Computed values

We ran r²SCAN with HSE06 band edges on O_As in Cd₂SiAs₄ [Pnma] (site 4c at 0.1 0.25 0.96, in the growth that favours it most) and found that its energy of formation for net charge +1 with the electron chemical potential at the VBM is 2.46 eV, its energy of formation for net charge 0 with the electron chemical potential at the VBM is 2.82 eV and its energy of formation for net charge -1 with the electron chemical potential at the VBM is 2.86 eV.
We ran r2SCAN on the Sc-Zn-Al compound ScZn₁₁Al [C2/m] and found that its ε2 at 3 eV excluding the intraband (Drude) term is 24 and its ε2 at 5 eV excluding the intraband (Drude) term is 3.9.
When hexagonal rhenium diboride is calculated with HSE06, the bulk modulus K at the HSE06 level is 368 GPa, the G_HSE06 is 302 GPa and the elastic modulus E at the HSE06 level is 711 GPa. Experiment gives ReB2 (P63/mmc) a bulk modulus of 383 GPa (hexagonal ReB2 type, 295 K, resonant ultrasound spectroscopy), a shear modulus of 276 GPa (polycrystal, 300 K, resonant ultrasound spectroscopy) and a Young's modulus of 661 GPa (hexagonal ReB2 type, 295 K, resonant ultrasound spectroscopy).
We ran r²SCAN+SOC on the (100) surface of Ta8Ag [I4/mmm] (9.6 Å film) and found that its density of states within about 0.2 eV of the Fermi energy is 1.011 states/eV per atom.
We ran r2SCAN on the La-Cu-Zn-Ga compound La₂Cu₄ZnGa₃ [P-4m2] and found that its bulk modulus B0 is 91 GPa.
When Fe₂P₅O₁₅ [Pc] is calculated with r²SCAN+U, the electron effective mass m* is 14.00 m_e.
When the scandium cobalt boride Sc₂Co₁₂B₇ [P-6] is calculated with r2SCAN, the formation energy from the elements is -0.27 eV atom⁻¹.
When MgBeSe2 [I-42d] is calculated with derived from diffusion Monte Carlo on cohesion (with LDA's fixed nodes) and from the RPA on formation and cohesion (on r²SCAN's orbitals), the RPA underestimate of E_coh is 0.19 eV atom⁻¹.
When half-Heusler LiMgBi is calculated with HSE06, the computed band gap Eg is 1.07 eV. Experiment gives it a band gap of 0.4 eV (antifluorite type).
When the (110) surface of CaYAuGe [F-43m] (7.5 Å film) is calculated with r²SCAN+SOC, the workfunction is 3.46 eV.
When Te vacancy in MgCdTe2 [Cm] (site 2a at 0.31 0 0.44) is calculated with r²SCAN+rVV10 with HSE06 band edges, the (0/+2) transition level above the valence band is 1.12 eV, the (0/+2) transition level below the conduction band is 1.26 eV, the acceptor ionization energy (-1/0) is 1.88 eV, the (-1/0) acceptor level below the conduction band is 0.51 eV, the (-2/-1) double acceptor level above the valence band is 1.98 eV and the (-2/-1) double acceptor level below the conduction band is 0.41 eV.
When I4/m Ti5Se4(110) on P63/mmc PtSn(10-10) is calculated with r²SCAN+rVV10, the W_sep is 1.04 J m⁻², the minimum atom–atom distance between film and substrate is 2.78 Å and the Φ(Ti₅Se₄) − Φ(PtSn) is -1.03 eV.